DFT results

We ran MACE-MPA-0 (machine-learned potential) on ScGaAl2N4 (scandium gallium aluminum nitride) (space group P-42m, #111) (+3.6% equibiaxial strain in (001), other strain components zero) (remark: without LO-TO splitting) and found that its highest zone-center phonon frequency is 640 cm⁻¹.
We ran r2SCAN meta-GGA on NaAu3Se2 (sodium gold selenide) (space group P-3m1, #164) (remark: without LO-TO splitting) and found that its highest zone-center phonon frequency is 242 cm⁻¹.
We ran r2SCAN+rVV10 on Ge3 Li4 Te6 (space group C2, #5) (remark: without LO-TO splitting) and found that its highest zone-center phonon frequency is 289 cm⁻¹.
We ran DFT (PBEsol) on Ru2P (space group Fm-3m) (remark: without LO-TO splitting) and found that its highest zone-center phonon frequency is 369 cm⁻¹.
When InCu2Sn (space group P-6m2) is calculated with DFT (PBEsol) (remark: without LO-TO splitting), the highest zone-center phonon frequency is 228 cm⁻¹.
We ran DFT (PBEsol) on B1 Ga1 P2 (space group R3m, #160) (remark: without LO-TO splitting) and found that its highest zone-center phonon frequency is 723 cm⁻¹.
We ran DFT (PBEsol) on C1 Mo2 N2 Nb1 (space group I4mm, #107) (remark: without LO-TO splitting) and found that its highest zone-center phonon frequency is 676 cm⁻¹.
We ran DFT-LDA on GaAlSb2 (space group R3m) (-2.25% uniaxial strain along [0001], other dimensions held) (remark: without LO-TO splitting) and found that its highest zone-center phonon frequency is 337 cm⁻¹.
When rock-salt niobium monocarbide (space group Fm-3m, #225) ((111) in-plane biaxial strain of +0.8%) is calculated with r2SCAN meta-GGA (remark: without LO-TO splitting), the highest zone-center phonon frequency is 503 cm⁻¹. In the lab, unstrained NbC (Fm-3m) shows a zone-centre TO phonon of 567 cm⁻¹ (zone-centre optical mode, TO and LO not distinguished).
When Al2 As3 B1 (space group P3m1, #156) is calculated with DFT (PBEsol) (remark: without LO-TO splitting), the highest zone-center phonon frequency is 627 cm⁻¹.
We ran DFT (PBEsol) on half-Heusler ScNiSb (space group F-43m) (+2.25% biaxial strain in the (001) plane) (remark: without LO-TO splitting) and found that its highest zone-center phonon frequency is 251 cm⁻¹.
When Zr2TiN (zirconium titanium nitride) (space group P6_3/mmc, #194) is calculated with DFT (PBEsol) (remark: without LO-TO splitting), the highest zone-center phonon frequency is 500 cm⁻¹.
When the Ag-Cu-Sn compound AgCu2Sn (space group P-6m2, #187) is calculated with DFT (PBEsol) (remark: without LO-TO splitting), the highest zone-center phonon frequency is 272 cm⁻¹.
When Bi1 Br1 O2 Sr1 (space group Cmcm, #63) is calculated with HSE06 hybrid DFT (remark: without LO-TO splitting), the highest zone-center phonon frequency is 570 cm⁻¹.
When ilmenite silver antimonate is calculated with r2SCAN meta-GGA (remark: without LO-TO splitting), the highest zone-center phonon frequency is 648 cm⁻¹.
When I2 Pb2 Se1 (space group R-3m, #166) is calculated with r2SCAN+rVV10 (remark: without LO-TO splitting), the highest zone-center phonon frequency is 136 cm⁻¹.
We ran r2SCAN+rVV10 on Li2CuAs (lithium copper arsenide) (space group F-43m, #216) (remark: without LO-TO splitting) and found that its highest zone-center phonon frequency is 407 cm⁻¹.
When NaBa3Cl7 (sodium barium chloride) (space group P6_3, #173) is calculated with r2SCAN+rVV10 (remark: without LO-TO splitting), the highest zone-center phonon frequency is 276 cm⁻¹.
When NaGaTe2 (sodium gallium telluride) (space group I4/mcm, #140) is calculated with r2SCAN+rVV10 (remark: without LO-TO splitting), the highest zone-center phonon frequency is 233 cm⁻¹.
When TiMoN2 (titanium molybdenum nitride) (space group P-6m2, #187) is calculated with MACE-MPA-0 (machine-learned potential) (remark: without LO-TO splitting), the highest zone-center phonon frequency is 514 cm⁻¹.
When delafossite CuGaO2 (space group R-3m) is calculated with DFT (PBEsol) (remark: without LO-TO splitting), the highest zone-center phonon frequency is 705 cm⁻¹. In the lab, it shows a highest zone-centre phonon of 729 cm⁻¹ (rhombohedral delafossite, Raman spectroscopy).
We ran DFT (PBEsol) on the W-Nb compound W2Nb (space group P-3m1, #164) (in the W2Mo lattice) (remark: without LO-TO splitting) and found that its highest zone-center phonon frequency is 257 cm⁻¹.
We ran r2SCAN meta-GGA on ilmenite-type CuVO3 (space group R-3) (remark: without LO-TO splitting) and found that its highest zone-center phonon frequency is 711 cm⁻¹.
When PbMgSe2 (lead magnesium selenide) (space group P3m1, #156) is calculated with r2SCAN+rVV10 (remark: without LO-TO splitting), the highest zone-center phonon frequency is 285 cm⁻¹.
When RbAuTe (rubidium gold telluride) (space group Pmma, #51) is calculated with r2SCAN meta-GGA (remark: without LO-TO splitting), the highest zone-center phonon frequency is 198 cm⁻¹.
When NaSrAs (sodium strontium arsenide) (space group P-62m, #189) is calculated with r2SCAN+rVV10 (remark: without LO-TO splitting), the highest zone-center phonon frequency is 219 cm⁻¹.
When ruthenium diselenide (space group Pnnm, #58) is calculated with DFT (PBEsol) (remark: without LO-TO splitting), the highest zone-center phonon frequency is 289 cm⁻¹.
When CrB-type nickel monoboride ((001) in-plane biaxial strain of +3%) is calculated with r2SCAN meta-GGA (remark: without LO-TO splitting), the highest zone-center phonon frequency is 802 cm⁻¹.
We ran MACE-MPA-0 (machine-learned potential) on the Co-Rh-Al compound CoRhAl3 (space group P3m1, #156) (remark: without LO-TO splitting) and found that its highest zone-center phonon frequency is 327 cm⁻¹.
When As1 B2 In1 P2 (space group P3m1, #156) is calculated with PET-OMat-S (machine-learned potential) (remark: without LO-TO splitting), the highest zone-center phonon frequency is 709 cm⁻¹.
We ran DFT (PBEsol) on the Au-Ga compound AuGa2 (space group Fm-3m, #225) (+1.2% uniaxial deformation along [001]) (remark: without LO-TO splitting) and found that its highest zone-center phonon frequency is 152 cm⁻¹.
We ran DFT-LDA on NaAs3 (sodium arsenide) (space group R-3m, #166) (remark: without LO-TO splitting) and found that its highest zone-center phonon frequency is 326 cm⁻¹.